Computed values

Compound	Symmetry	System	Functional	Remark	Result	observed
Mg$_{14}$CoCrO$_{16}$	#123	-	r2SCAN+U	-	magnetic moment 0.18 μ_B/atom	-
TlMnTiCl$_{6}$	#9	-	r2SCAN+U+rVV10	-	Mn magnetic moment 4.48 μB; Ti magnetic moment 0.85 μB	-
CaGdCuSeS$_{2}$	#63	-	r2SCAN shifted to the HSE06 gap	-	computed absorption onset energy minus bandgap 0.57 eV; direct absorption onset at α = 10 μm⁻¹ 3.35 eV; linear absorption coefficient (direct transitions, 589 nm) 0.00 per μm; ideal PCE at 0.5 μm absorber thickness (direct transitions only) 10.4 %	-
CsGdS$_{2}$	#194	-	r2SCAN+rVV10	-	averaged Cs self-IFC 39 N/m; averaged Gd self-IFC 130 N/m; averaged S self-IFC 88 N/m	-
Ca$_{6}$Sn$_{2}$Ge	#189	-	DFT-r2SCAN	-	germanium 4p occupation number per atom 4.5; mean energy of the filled germanium 4p states measured from the valence band edge -1.86 eV	-
Mo$_{2}$S$_{2}$SeTe	#8	-	DFT (LDA)	doubtful: it includes the strain energy of another functional's geometry	E$_{f}$ -0.78 eV per atom	-
Nb$_{3}$SI$_{4}$Cl$_{3}$	#156	-	r2SCAN+rVV10	-	in-plane (ab) electron effective mass 3.8 m₀; electron effective mass along c 1.9 m₀	-
Y2RuPd	P4/mmm	-	DFT-r2SCAN	-	real permittivity ε′ at 633 nm -3.6; absorptive part ε$_{2}$ of the complex permittivity for 633 nm light 16	-
Pb$_{2}$ZnSnTe$_{4}$	#166	in the unit cell of Pb$_{2}$CdSnTe$_{4}$	MACE-MPA-0 (machine-learned potential)	-	softest optical mode frequency at q = 0 (negative if unstable) -49.08 cm^-1	-
FeCo2RhN	P4/mmm	-	DFT-r2SCAN	-	V/N 10.9 Å³ per atom	-
Y$_{2}$Ru$_{2}$O$_{7}$ pyrochlore(110) surface	-	a half layer of O termination above a half layer of YRu, a half layer of O and YRuO$_{3}$, from the bulk band edges	DFT-HSE06	-	surface EA 3.73 eV	-
Ta$_{3}$Cu$_{2}$	#139	-	SevenNet-l3i5 (machine-learned potential)	-	softest optical mode frequency at q = 0 (negative if unstable) 77.11 cm^-1	-
tetragonal YSi$_{2}$	-	-	DFT-r2SCAN	-	density of states within about 0.4 eV of the Fermi energy 0.382 states/eV per atom	-
MoP$_{2}$	#12	[001] axis strained by +2.4%, remaining dimensions unchanged	DFT-HSE06	-	computed VBM–CBM gap 0.00 eV	unstrained MoP2 (orthorhombic Cmc21): band gap = 0 eV (metallic, no gap)
amorphous silicon scandium aluminum oxynitride (Si$_{0.63}$Sc$_{0.29}$Al$_{0.08}$O$_{1.388}$N$_{0.284}$)	-	-	DFT-HSE06	a learned potential made the glass	computed bandgap energy with band tails included 4.566 eV	-
CdSnGe$_{2}$As$_{4}$	#82	-	vdW-DF3-opt1	-	V/N 26.8 Å³ per atom	-
gamma-MnS	-	AFM ↑↓↑↓	BLYP	-	magnetic moment 0.00 μ_B/atom	-
Bi$_{14}$WO$_{24}$	#1	-	DFT-r2SCAN	-	total (electronic + ionic) dielectric constant 25.3	-
B2 KCl	#221	-	r2SCAN with spin–orbit coupling	-	SOC-induced valence-band spin splitting 0.00 meV; k-linear spin-splitting coefficient of the valence band 0.00 eV Å; magnitude of the conduction-band spin splitting 0.00 meV; spin-splitting coefficient α for conduction electrons 0.00 eV Å	-
LiGdPdSn	#216	-	DFT-r2SCAN	-	mean Bader charge on lithium atoms 0.84 e; mean Bader charge on gadolinium atoms 1.39 e; mean Bader charge on palladium atoms -1.31 e; mean Bader charge on tin atoms -0.92 e	-
Ni$_{2}$GaSbO$_{6}$	#146	-	r2SCAN+U	-	effective mass of holes in the a–b plane 7.4 m₀; hole effective mass along the c axis 5.5 m₀	-
Th$_{3}$N$_{4}$	#166	-	DFT-r2SCAN	-	magnetic moment 0.00 μ_B/atom	-
V3Mo2Mn	Cmmm	-	DFT-r2SCAN	-	mean Bader charge on vanadium atoms 0.64 e; mean Bader charge on molybdenum atoms -0.70 e; mean Bader charge on manganese atoms -0.51 e	-
monoclinic Tl₂Pb₂US₆	#12	-	r2SCAN with spin–orbit coupling	-	r²SCAN energy gap with spin-orbit interaction 0.97 eV	-